Calculated properties

Task: estimate the r²SCAN+rVV10 result for the (10-2) surface of Hg4In5Te (C2/m).
Answer: work function φ 4.1 eV

Q: What does r2SCAN give for a configurationally random alloy of ZrGe1−xSix (x = 0.5) (Pnma)?
A: The V/N is 18 Å3/atom.

Task: estimate the HSE06 result for Ga2InPAs2 (P3m1).
Answer: calculated lowest direct bandgap 0.970 eV

Task: estimate the HSE06 result for BaCeO2I (Cmcm).
Answer: calculated band gap 2.6 eV

Task: estimate the r²SCAN+rVV10 result for hatchite (TlAgPbAs2S5).
Answer: V/N 24 Å3/atom

Q: What does r²SCAN+SOC give for CaNi5 (Imma)?
A: The MCA constant is 1.07 MJ/m³, the magnetocrystalline energy is 0.11 meV per magnetic atom, the μ₀H_K is 7.2 T, the hardness parameter κ is 3.10, the theoretical maximum energy product is 28 kJ/m³ and the spin magnetization is 0.37 T.

Q: What does r²SCAN shifted to the HSE06 gap give for BaSr2Si3O9 (P-1)?
A: The n(0) is 1.66, the high-frequency dielectric constant is 2.76, the refractive index at 589 nm is 1.68, the long-wavelength birefringence is 0.009, the optical birefringence at 589 nm is 0.009 and the Abbe number Vd is 67.

Task: estimate the r²SCAN+D3(BJ) result for substitutional phosphorus on the sulfur site in YAsS (Pnma) (1 in 16).
Answer: maximum local spin moment 0.457 μ_B

Q: What does optB88-vdW give for γ-CuTi-type TiAg?
A: The V/N is 17 Å3/atom.
In experiments on TiAg (P4/mmm), the volume is 17.17 Å³/atom (diffraction).

Q: What does r2SCAN give for SrFeGe2 (P2_1/m)?
A: The plasma frequency is 2.43 eV, the r.m.s. Fermi speed is 3.21 ×10⁵ m/s, the product of resistivity and mean free path is 28.6 ×10⁻¹⁶ Ω m², the minimum plasma energy ħω_p is 1.33 eV, the maximum Drude plasma frequency is 3.68 eV and the ρλ along the most favorable axis is 13.0 ×10⁻¹⁶ Ω m².

Task: estimate the r2SCAN result for CaNiCuGe2 (I-4m2).
Answer: modulus of rigidity 43.3 GPa, Young's modulus 113 GPa, lateral contraction ratio ν 0.30, ρ_calc 6.09 g cm⁻³, incompressibility K 94.0 GPa and universal elastic anisotropy (AU) 0.28

Task: estimate the r²SCAN+rVV10 and r²SCAN result for ordered W0.5Mo0.5Se2 (P-6m2) (remark: signs depend on the cell's orientation).
Answer: piezoelectric tensor component e22 -0.43 C/m2

Q: What does vdW-DF2 give for a neutral vacancy on the platinum sublattice (next to 12 Pt) in Pt4Ag (R-3m) (35-atom cell)?
A: The density of states within about 0.4 eV of the Fermi energy is 1.128 states/eV per atom.

Task: estimate the r2SCAN result for Pd4Pt4Ag (I4/mmm).
Answer: 4d orbital population per Pd atom (occupied states) 9.3, barycentre of the filled part of the Pd 4d band referenced to the Fermi energy -2.55 eV, 5d orbital population per Pt atom (occupied states) 9.0, barycentre of the filled part of the Pt 5d band referenced to the Fermi energy -3.03 eV, 4d orbital population per Ag atom (occupied states) 9.8 and barycentre of the filled part of the Ag 4d band referenced to the Fermi energy -4.18 eV

Q: What does r²SCAN shifted to the HSE06 gap give for Na3Y2MnS6 (C2/m)?
A: The calculated excess of the optical onset over the energy gap is 0.25 eV, the absorption threshold for vertical transitions at α = 10 μm⁻¹ is 2.36 eV, the direct-transition absorption coefficient α(589 nm) is 7.5 per μm and the theoretical maximum power conversion efficiency of a 0.5 μm thick solar cell from direct absorption is 15.4 %.

Task: estimate the HSE06 result for Ba2NpMoO6 (I4/m).
Answer: calculated band gap 0.8 eV

Q: What does r²SCAN+rVV10 give for FeAl6(001) [Cmcm] grown on Nb5Si3(110) [I4/mcm]?
A: The ideal work of separation (W_sep) is 3.91 J m⁻², the minimum interfacial distance is 2.43 Å and the work function difference (film minus the substrate) is 0.39 eV.

Q: What does HSE12s give for CuAg (I4_1/amd)?
A: The density of states within about 0.2 eV of the Fermi energy is 0.236 states/eV per atom and the ⟨vF⟩ is 14.13 10⁵ m/s.

Task: estimate the r²SCAN shifted to the HSE06 gap result for K2HoScS4 (P2/m) (remark: 4f levels left out).
Answer: absorption threshold for vertical transitions at α = 1 μm⁻¹ 3.71 eV, calculated excess of the optical onset over the energy gap 0.74 eV, absorption threshold for vertical transitions at α = 10 μm⁻¹ 3.84 eV, direct-transition absorption coefficient α(589 nm) 0.00 per μm and theoretical maximum power conversion efficiency of a 0.5 μm thick solar cell from direct absorption 1.2 %

Task: estimate the r2SCAN result for HfPdCu2 (Pmmn).
Answer: plasma frequency 4.19 eV, r.m.s. Fermi speed 4.72 ×10⁵ m/s, product of resistivity and mean free path 15.3 ×10⁻¹⁶ Ω m², minimum plasma energy ħω_p 3.60 eV, maximum Drude plasma frequency 5.08 eV and ρλ along the most favorable axis 10.6 ×10⁻¹⁶ Ω m²

Task: estimate the r2SCAN result for La7YO12 (Pm) (at 3 GPa).
Answer: length of lattice vector a 6.203 Å, unit-cell edge length b 3.540 Å, c-axis lattice parameter 13.72 Å, ρ_calc 6.904 g cm⁻³, average distance from each atom to its closest neighbor 2.385 Å and shortest center-to-vertex distance in the Y coordination polyhedron 2.311 Å

Task: estimate the r2SCAN result for chalcopyrite CuGaSe2 (I-42d).
Answer: polycrystalline shear modulus in the Voigt-Reuss-Hill approximation 32.39 GPa, VRH Young's modulus 84.16 GPa, C11 96.88 GPa, C12 55.59 GPa, C13 56.49 GPa and C33 97.77 GPa

Q: What does r²SCAN+rVV10 give for SrAl4O7(110) [C2/c] grown on SnO(001) [P4/nmm]?
A: The ideal work of separation (W_sep) is 0.572 J m⁻², the minimum interfacial distance is 2.17 Å and the dipole-induced potential shift at the interface is -0.470 eV.

Q: What does PBEsol give for MgTiNi2 (Fm-3m)?
A: The E_form is -0.3 eV atom⁻¹.

Task: estimate the LDA+SOC result for BaRh2Sn (R-3m).
Answer: V/N 24 Å3/atom

Q: What does r2SCAN give for NaLi4Cu3F12 (Im-3)?
A: The fluorine electric field gradient (Vzz) is 11.8 ×10²¹ V/m² and the ηQ(F) is 0.20.

Q: What does r²SCAN with HSE06 band edges give for substitutional tungsten on the tantalum site in Sr2GaTaO6 (I4/m) (remark: further charges may be stable)?
A: The no. of unpaired electrons for defect charge +1 is 0.00, the no. of unpaired electrons for defect charge 0 is 1, the no. of unpaired electrons for defect charge -1 is 2 and the no. of unpaired electrons for defect charge -2 is 1.

Q: What does r2SCAN give for MgGa12Al6 (R-3m)?
A: The g(EF) is 0.34 per eV per atom.

Task: estimate the r2SCAN result for non-crystalline Ta2O5–ZrO2–HfO2 (24.2 mol% Ta2O5, 38.5 mol% ZrO2, 37.3 mol% HfO2) (remark: a learned potential made the glass).
Answer: static dielectric constant 19.280

Q: What does r²SCAN+rVV10 give for C12H8Cl2MnN4 (P2_1/c)?
A: The 1s orbital population per H atom (occupied states) is 0.6, the occupied H 1s band centre relative to the VBM is -6.71 eV, the 3p orbital population per Cl atom (occupied states) is 5.7 and the occupied Cl 3p band centre relative to the VBM is -2.86 eV.

Q: What does r2SCAN give for YCoZn2 (Cmcm)?
A: The C11 is 124 GPa, the C12 is 51.2 GPa, the C13 is 91.3 GPa, the C22 is 95.0 GPa, the C23 is 48.9 GPa and the C33 is 122 GPa.

Task: estimate the LDA result for HfTeSe4 (P2/m) (remark: doubtful: it includes the strain energy of another functional's geometry).
Answer: E_form -0.7 eV atom⁻¹